Task: estimate the r2SCAN+rVV10 result for ZrO(OH)2·6H2O in P2/m.
Answer: ρ_calc 1.99 g/cm³, energy relative to the most stable decomposition products 54 meV per atom and E_coh 4.04 eV/atom

Q: What does GGA-PBEsol give for LiPdH in P-6m2?
A: The atomic volume is 11.0 A^3/atom.

Task: estimate the PET-MAD, by classical dynamics at 300 K result for pentaniobium trisilicide in I4/mcm (temperature: 1600).
Answer: linear CTE at 300 K (MD, universal potential) 8.5 ppm/°C

Q: What does HSEsol give for wurtzite zinc telluride?
A: The calculated energy band gap is 2.26 eV.
In the lab, ZnTe (P63mc) shows a band gap of 2.3 eV (nanostructure, micro-photoluminescence of single nanowires at room temperature).